First-principles data

PMCA Cu₂ZnSnS₄ by r²SCAN -> compression modulus 78 GPa [expt.: Cu2ZnSnS4 (ordered kesterite, I-4): bulk modulus = 74 GPa (300 K, high-pressure powder XRD)]
LaAlTe₃ (C2/m), temp. 300 K by r2SCAN+rVV10 -> phonon frequency below which 50% of the heat is carried for a grain size of 100 nm 41 1/cm, phonon frequency below which 90% of the heat is carried for a grain size of 100 nm 106 1/cm
MgAl2Se4 (I-42m) by r2SCAN+rVV10 -> rms vibrational amplitude of magnesium in the c direction at 298 K 0.108 Å, √⟨u_⊥c²⟩ of Mg at 298 K 0.121 Å, rms vibrational amplitude of aluminum in the c direction at 298 K 0.109 Å, √⟨u_⊥c²⟩ of Al at 298 K 0.100 Å, rms vibrational amplitude of selenium in the c direction at 298 K 0.106 Å, √⟨u_⊥c²⟩ of Se at 298 K 0.104 Å
Pb₂TeSe₆ (C2/m) by r2SCAN+rVV10 -> mean bond length between the Pb site and its 6 nearest neighbours 3.075 Å
Pb₂LaAgS₄ (Cmcm) by r2SCAN+rVV10 -> silver 4d occupation number per atom 9.8, occupied Ag 4d band center relative to the valence band maximum -3.93 eV, lead 6s occupation number per atom 1.9, occupied Pb 6s band center relative to the valence band maximum -7.05 eV, lead 6p occupation number per atom 1.5, lanthanum 5d occupation number per atom 1.7
ZnTaO₃F (P1̄), point defect Co_Zn, growth conditions most conducive to defect formation by r2SCAN with HSE06 band edges (remark: further charges may be stable) -> E_f(q = -3, E_F = E_VBM) 16.92 eV
AgPtCl₂F₄ (C2/m) by r²SCAN -> ΔH_f -1.16 eV per atom
ordered W₀.₂₅Mo₀.₇₅Se₂ (P6̄m2), point defect Sb_W, substitution level 1/4 by M06-SX -> total spin magnetic moment of the cell 1 μ_B, largest local magnetic moment (spin contribution) 0.255 μ_B